Computed values

formula  space group  system  method  remark  result  measured
GaAl2N3  P4/nmm  +2.4% biaxial strain in the (110) plane, other dimensions held  PBEsol+D3(BJ)  -  theoretical band gap 1.75 eV  GaAl2N3 (alloy, P63mc): band gap 4.87 eV (film, optical transmittance and reflectance)
Ag1 Cs5 O2 Te1  P4/mmm, No. 123  -  GAM  -  theoretical smallest direct gap 0.777 eV  -
Al2 Ge1 S1  I4̄2d, No. 122  element: Al  r2SCAN+rVV10, harmonic  -  root-mean-square displacement of Al along one axis at 298 K by r2SCAN 0.099 Å  -
α-quartz GeO2  P3121  Al on Ge's site next to Hf on Ge's site  HSE06  -  binding energy (positive if they attract) (Al_Ge(0) + Hf_Ge(0) → Al_Ge–Hf_Ge(0)) 0.13 eV; binding energy (positive if they attract) (Al_Ge(-1) + Hf_Ge(0) → Al_Ge–Hf_Ge(-1)) -0.12 eV  -
Al5P3As2  Cm  (010) surface, 3.9 Å film  WC  -  surface electron affinity 3.61 eV  -
AgInSeTe  R3m  -  HSE06  -  density of states within about 0.2 eV of the Fermi level 0.167 states/eV per atom  -
B5 O10 Rb3 Zn1  P2₁/c, No. 14  -  r²SCAN  -  volume 14.6 Å³/atom  -
Ba3Al(BO3)3  R-3  K on Ba's site  r2SCAN with HSE06 band edges  further charges may be stable  transition level above valence band (0/-1) 1.35 eV; transition level below conduction band (0/-1) 4.99 eV  -